Crystal	Space group	System	experiment	Theory	Remark	Result
YRu₄Sn₆	I4̄2m	(001) surface plane, 14.7 Å thick film	-	PBEsol	-	γ_surf 1.61 J m-2
YBiO₃	Pnma	-	-	r2SCAN	-	relative change in cell parameter a (%) for a relative volume change of 1% 0.33; relative change in lattice constant b (%) for a volume expansion of 1% 0.40; percent expansion of the c axis for 1% volume expansion 0.27
SrMg₂H₆	P3̄1m	-2.25% biaxial strain parallel to (112̄0)	-	vdW-DF-C09	without LO-TO splitting	highest optical phonon frequency at Γ 1380 cm^-1
TaMn₃Ni₁₂	P4/mmm	-	-	r2SCAN	-	calculated energy band gap 0.00 eV
I-42d AgInS2(101) on P63/m Si3N4(11-20)	-	-	-	r²SCAN+rVV10 with HSE06 band edges	-	valence band lineup (AgInS₂ measured from Si₃N₄) 2.12 eV; conduction band lineup (AgInS₂ measured from Si₃N₄) -2.21 eV
Rb₂Cr₂SnSe₆	C2/m	-	-	r²SCAN+rVV10 shifted to the HSE06 gap	-	n(0) 2.67; ion-clamped dielectric constant 7.14; n at 589 nm 3.36; long-wavelength Δn 0.362; birefringence at a wavelength of 589 nm 1.006; photon energy hν at the 1 per micron onset of direct absorption 2.06 eV
AuGa	I4/mcm	-	-	r2SCAN	-	number of 5d electrons per gold atom in filled states 9.6; occupied Au 5d band center relative to the Fermi level -4.98 eV; number of 4s electrons per gallium atom in filled states 1.3; occupied Ga 4s band center relative to the Fermi level -6.55 eV; number of 4p electrons per gallium atom in filled states 2.2; occupied Ga 4p band center relative to the Fermi level -3.90 eV
CdHg2Cu2Te5	R3m	-	-	PET-OMAD-S (machine-learned potential)	-	c44 5.72 GPa; Poisson's ratio (Voigt–Reuss–Hill average) 0.403; aggregate compressional wave velocity V_P 2.888 km/s; polycrystalline transverse sound velocity 1.162 km/s; θ_D from elastic constants 126.0 K
Cu₂RuSiSe₄	I4̄2m	(101) surface plane	-	RPBE	-	H adsorption energy (RPBE) -0.06 eV
RbHBrI	Pm	-	-	DD-RSH-CAM	-	calculated minimum direct band gap 6.703 eV
HgTl₂O	R3m	-	-	Boltzmann equation in r²SCAN+rVV10	-	r2SCAN Boltzmann-equation mean phonon linewidth relative to frequency at 300 K 26.83 %
Dy₃GaO₆	Cmc2₁	-	-	r2SCAN	signs depend on the cell's orientation	linear EO (Pockels) coefficient r33 1.92 pm/V; linear EO (Pockels) coefficient r23 -1.02 pm/V; linear EO (Pockels) coefficient r51 -0.95 pm/V; linear EO (Pockels) coefficient r13 -0.76 pm/V; linear EO (Pockels) coefficient r42 -0.66 pm/V
Cs₄BiSbO₅	Cm	-	-	AM05	doubtful: it includes the strain energy of another functional's geometry	formation energy per atom -1.38 eV per atom
Ba₃Zn₂In₂Ge₄	P3̄m1	-	-	r2SCAN	-	solar absorptance α_s (opaque) 53 %; T_lum (film thickness 10 nm) 28 %; spectral extent of optical hyperbolicity 0.00 eV; interband ε_2 averaged over 800–2500 nm 13
HfV₂O₆	Cm	-	-	r²SCAN+U and HSE06	-	maximum TSM electromechanical coupling k² 8.5 %; maximum e_31,f 1.52 C/m2; highest figure of merit for piezoelectric energy harvesting 7.4 GPa
Ac₃Si₂O₇Cl₃	P2₁	-	-	r2SCAN	-	average Bader volume of Ac 21.7 Å^3; average Bader volume of Si 2.8 Å^3; average Bader volume of O 15.5 Å^3; average Bader volume of Cl 27.5 Å^3
MgO	Fm3̄m	-	-	r²SCAN with HSE06 band edges	only lower bounds	p-type limit of E_F − E_V 0.11 eV; n-type pinning energy below the conduction band minimum 0.57 eV
claudetite (As₂O₃)	P2₁/c	-	volume = 15.41 Å³/atom (diffraction)	r²SCAN+rVV10	-	volume per atom 15.3 Å3/atom
TaRuCo	P6₃/mmc	P = 6 GPa	-	PBEsol	-	lowest zone-centre optic mode frequency (negative when imaginary) 92.24 cm^-1
RbAgAc₂F₈	Pmmm	-	-	r2SCAN	-	electron band mass 0.65 m_0
Al₅Ga₃P₄As₄	P1	under uniaxial strain of -4.5% in the [100] direction	-	mBEEF	-	calculated energy band gap 0.00 eV
Cs₂TlAlCl₆	Fm3̄m	+0.75% biaxial strain parallel to (111)	-	TASK	-	reciprocal of the direction-averaged inverse hole effective mass 1.538 m_0
Y₂Bi₂O₇	Cm	-	-	HSE06	-	calculated direct band gap 2.95 eV; calculated electronic band gap E_g with SOC included 2.78 eV; calculated min. direct gap (incl. SOC) 2.97 eV
Ba₁₀CaLa	I4/mmm	-	-	MACE-MPA-0 (machine-learned potential)	-	lowest zone-centre optic mode frequency (negative when imaginary) 27.77 cm^-1
Na₂B₂O₄(OH)₄·6H₂O	P1̄	-	density = 1.7 g/cm³	r²SCAN+rVV10	-	G 12.6 GPa; Young's modulus E 33.6 GPa; Poisson's ratio ν 0.33; ρ 1.84 g/cc; bulk modulus of elasticity 31.7 GPa; universal anisotropic index 0.73
RuIrO4	Cmmm	-	-	r2SCAN	-	Fermi-level DOS including spin-orbit effects 0.35 per eV per atom; cohesive energy per atom with spin-orbit coupling (SOC) 5.07 eV per atom
SrAgZn₂F₈	I4̄	-	-	r2SCAN	-	volume per atom 13.4 Å3/atom
Ni3AuSi6	R-3m	-	-	r2SCAN	-	largest phonon frequency in the Brillouin zone 439 cm^-1; first moment of the normalized phonon density of states 265 cm^-1; Debye temp. (from avg. phonon frequency) 509 K; maximum phonon gap 0 cm^-1; zero-point energy (ZPE) 49.3 meV/atom; specific heat at constant volume at 298 K 0.396 J g⁻¹ K⁻¹
TiSiO₄	I4₁/a	-	-	r²SCAN+rVV10+SOC	-	volume per atom 8.8 Å3/atom
Ga₂AlN₃	Imm2	C_{N}, 4d (0, 0.16, 0.76), growth limit minimizing the defect's ΔH_f	-	r²SCAN with HSE06 band edges	-	defect formation energy ΔH_D,q (q = +2, E_F = E_V) 2.92 eV; defect formation energy ΔH_D,q (q = +1, E_F = E_V) 2.21 eV; defect formation energy ΔH_D,q (q = 0, E_F = E_V) 2.81 eV; defect formation energy ΔH_D,q (q = -1, E_F = E_V) 4.23 eV
AlTaO4	Pnc2	holes	-	HSE06 + SOC	-	(S²σ/τ)_max at T = 300 K 10 ×10¹⁰ W/(m K² s); (S²σ/τ)_max at T = 600 K 24 ×10¹⁰ W/(m K² s); (S²σ/τ)_max at T = 900 K 37 ×10¹⁰ W/(m K² s)
AlOCl	-	sheet, on the lattice of VOCl	-	r2SCAN	-	calculated energy band gap 6.15 eV